- ThOS [P4/nmm], geometry optimized with r2SCAN: G0W0@r2SCAN, plus r2SCAN's shift by spin-orbit coupling computed energy gap 2.51 eV [experiment: band gap 2.22 eV (single crystal, single-crystal optical absorption)]
- SnInICl2 [P1]: hybrid DFT (HSE06) computed energy gap 2.63 eV
- niobium vanadium oxide NbVO5 [Pmn2_1]: HSE06+D3 computed energy gap 3.34 eV
- N [Cmcm]: vdW-DF3-opt1 computed energy gap 7.19 eV [experiment: N2 (Pa-3): optical gap 8.5 eV (film, 6 K, VUV absorption)]
- cobalt indium germanide Co6InGe [P4/mmm]: DFT (r2SCAN) computed energy gap 0.00 eV
- Sr4Ir6O19 [I23]: DFT (r2SCAN) computed energy gap 0.00 eV
- barium calcium magnesium arsenide BaCaMgAs2 [Cmc2_1]: DD-r2SCANH with spin-orbit coupling computed energy gap 1.49 eV
- intermetallic CrMnAl2, (110) thin film, thickness ≈ 10 Å, Ga substituted for the outermost Al: DFT-PBEsol (remark: doubtful) computed energy gap 0.00 eV
- intermetallic TaCo [P4/nmm], in the unit cell of TaRh: SCAN+rVV10 computed energy gap 0.00 eV
- CsGaSe3 [Cc]: N12-SX computed energy gap 2.87 eV [experiment: CsGaSe3 (monoclinic, one-dimensional chains with diselenide units, P21/c): band gap 2.17 eV (powder, UV/vis diffuse reflectance)]
- thallium strontium plutonium sulfide Tl2SrPuS4 [P2/m]: r2SCAN+rVV10 computed energy gap 0.26 eV
- ScYGe2O7 [C2]: DFT (r2SCAN) computed energy gap 4.82 eV
- vanadium iron gallium carbide V4FeGaC2 [P-6m2]: DFT (r2SCAN) computed energy gap 0.00 eV
- β-Mo2HfO8 [C2/c]: G0W0 with spin-orbit coupling computed energy gap 4.82 eV
- Al3P2Sb [I-4m2], +2% uniaxial strain parallel to [001]: DFT (r2SCAN) computed energy gap 1.12 eV
- ordered Mg0.5Cd0.5S [Pmc2_1]: hybrid DFT (HSE06) computed energy gap 3.25 eV
- ThCs2Cl4IBr [Cm]: SCAN+rVV10 computed energy gap 4.35 eV
- L10 PtCo: GW (G0W0@PBEsol) computed energy gap 0.00 eV [experiment: PtCo (phase not stated): band gap 0 eV (metallic, no gap)]
- rubidium tin lead arsenide Rb4SnPbAs4 [I222]: hybrid DFT (HSE06) computed energy gap 1.24 eV
- AlScAg2Si4O12 [C2]: hybrid DFT (HSE06) computed energy gap 4.70 eV
- KB3S5 [P1]: rSCAN computed energy gap 2.88 eV
- barium calcium molybdenum nitride BaCa2MoN4 [Pbca]: hybrid DFT (HSE06) computed energy gap 3.41 eV
- intermetallic Rh5AuIn4 [P4/mmm]: hybrid DFT (HSE06) computed energy gap 0.00 eV
- HgPuS2O8 [C2/m]: hybrid DFT (HSE06) computed energy gap 0.00 eV